1. geikielite (MgTiO3) (R-3): DFT-r2SCAN crystal density 3.90 g/cm3, energy above the lowest-energy combination of other phases -20 meV/atom, cohesion energy 6.22 eV per atom [observed: density 4 g/cm³ (hexagonal, approximate)]
2. MoO2Br2 (Cc): DFT-HSE06 calculated minimum vertical gap between the valence and conduction bands 1.88 eV
3. Ba5Ti3O11 (Amm2, #38): DFT-r2SCAN crystal density 5.96 g/cm3, energy above the lowest-energy combination of other phases 8 meV/atom, cohesion energy 6.23 eV per atom
4. Os (P63/mmc): DFT-PBE volume 14 Å3/atom [observed: volume 13.98 Å³/atom (diffraction)]
5. D022 TiAl3: MACE-MPA-0 (machine-learned potential) formation energy per atom -0.4 eV per atom [observed: formation enthalpy -35 kcal/mol (298 K)]
6. rutile SnO2 (P4_2/mnm, #136), at 12 GPa: DFT-PBE conduction-band effective mass 0.21 mₑ [observed: SnO2 (P42/mnm) at ambient pressure: electron mass 0.3 m_e (density-of-states)]
7. Mg6SbAs3 (Cm): DFT-PBEsol (remark: doubtful) average high-frequency dielectric constant 12.35, long-wavelength index of refraction (isotropic average) 3.514
8. Hf2Ge (I4/mcm): PET-OMAD-S (machine-learned potential) polycrystalline shear modulus in the Voigt-Reuss-Hill approximation 72.53 GPa, Hill Young's modulus EH 181.5 GPa, elastic stiffness coefficient c11 203.4 GPa, elastic stiffness coefficient c12 73.34 GPa, elastic stiffness coefficient c13 82.43 GPa, elastic stiffness coefficient c33 213.1 GPa
9. K4BeP2 (R-3m, #166), temperature: 300: Boltzmann equation in PET-MAD (on a structure that the potential relaxed and DFT didn't) average κL at 300 K (MLIP, BTE) 1.40 W m⁻¹ K⁻¹, largest principal value of the lattice thermal conductivity tensor at 300 K (machine learning interatomic potential, phonon BTE) 1.40 W m⁻¹ K⁻¹, phonon thermal conductivity κph in the direction where it is lowest, from the Boltzmann equation with an ML potential at 300 K 1.40 W m⁻¹ K⁻¹, ratio of κL along the most conductive direction to that along the least conductive at 300 K (Boltzmann transport, ML interatomic potential) 1.05, average isotopically pure lattice thermal conductivity at 300 K (BTE, machine-learning potential) 1.40 W m⁻¹ K⁻¹, average fractional linewidth Γ/ω at T = 300 K from the phonon BTE with an ML potential 4.4 %
10. Li3Sb (Fm-3m, #225), -1.6% uniaxial strain along [110]: DFT-PBEsol hole effective mass mh* harmonically averaged over directions 0.279 mₑ, polycrystalline shear modulus in the Voigt-Reuss-Hill approximation 28.58 GPa, Hill Young's modulus EH 67.40 GPa, energy relative to the unstrained structure 0.930 meV/atom, applied uniaxial stress (σ > 0 for tension) -1.058 GPa
11. Lu3Co9In2 (Cmmm, #65): DFT-r2SCAN volume 16 Å3/atom
12. RbTeF5 (Cmcm, #63): DFT-HSE06 calculated band-gap energy 6.9 eV